Simulation summary

Within GGA-PBE, BaSi2O5 (space group Pnma) is found to have an E_f of -2.92 eV/atom. In the lab, BaSi2O5 (Pnma) shows a formation enthalpy of -2553 kJ/mol (298 K, calorimetry).
Mn6Fe3Co2Ni (space group Cm) (+1.5% biaxial strain in the (001) plane, other dimensions held) was studied in HSEsol, where its average DOS within approximately ±0.4 eV of the Fermi level equals 0.835 states/eV per atom.
Within r²SCAN, KZn4As2P (space group P4/mmm) is found to have an electric field gradient Vzz at P of -0.45 ×10²¹ V/m² and a η of the EFG at P of 0.00.
Within r²SCAN, the (10-11) surface plane of EuAl2Ge2 (space group P-3m1) (Al termination above Ge) is found to have an Al surface-atom displacement along the outward normal, referenced to the slab center of -0.43 Å.
Na3La2(BO3)3 (space group Amm2) was studied in HSE, where its calculated minimum vertical gap between the valence and conduction bands equals 5.49 eV and its calculated band gap with SOC equals 5.49 eV.
Within r²SCAN, Rh on c-BN(001) is found to have an interface energy of 4.23 J/m2.
Zr5Ir6In (space group Immm) was studied in r²SCAN, where its interband part of Im ε(ω) at a photon energy of 3 eV equals 18 and its interband part of Im ε(ω) at a photon energy of 5 eV equals 13.
Within HSE06, on the structure from r2SCAN+U, CuBe4O5 (space group P-4m2) is found to have an optical dielectric constant of 3.45.
InNiSn (space group F-43m) was studied in r²SCAN, where its average DOS within approximately ±0.2 eV of the Fermi level equals 0.345 states/eV per atom, its average vF equals 9.949 10⁵ m/s, its GH equals 44.86 GPa, its Young's modulus (Voigt–Reuss–Hill average) equals 116.5 GPa, its C11 equals 161.9 GPa and its C12 equals 63.46 GPa.
Within r²SCAN, TbPS (space group Pnma) (at 600 K) is found to have a cubic-to-harmonic force ratio in percent at classical thermal displacements of 23, a percent 4-phonon contribution to τ⁻¹ of heat-carrying phonons of 9 and a percentage of κ_lat carried by phonon coherences of 7.
Ag2GaBSe4 (space group I-4) (at 300 K) was studied in r²SCAN, where its cubic-to-harmonic force ratio in percent at classical thermal displacements equals 20, its percent 4-phonon contribution to τ⁻¹ of heat-carrying phonons equals 26 and its percentage of κ_lat carried by phonon coherences equals 22.
Within WC, Ag2Au2SnPbO4 (space group C2) is found to have a calculated bandgap energy of 0.65 eV.